First-principles data

| Formula | Symmetry | measured | Method | Result |
|---|---|---|---|---|
| chalcopyrite BeSnN2 | - | - | r2SCAN | shear modulus 101 GPa; Young's modulus 252 GPa; Poisson ratio 0.25; density 5.87 g/cm³; hydrostatic bulk modulus 169 GPa; universal anisotropy index 0.72 |
| Al1 Hf2 Ir2 Ni2 Zn1 | P-4m2 | - | r2SCAN | quadrupole coupling size (Zn) 0.366 MHz; highest NQR line (Zn) 0.110 MHz; field gradient Vzz (Al) -0.01 ×10²¹ V/m² |
| CuAl2-type Fe2B | - | volume = 9.24 Å³/atom (diffraction) | r2SCAN | volume 9.2 Å³/atom |
| Ag1 Mg2 Pd6 | P42/mnm | - | r2SCAN | absorption of a small sphere in water (400 to 700 nm) 20 μm²/μm³; absorption of a small sphere in water (700 to 1350 nm) 4.8 μm²/μm³ |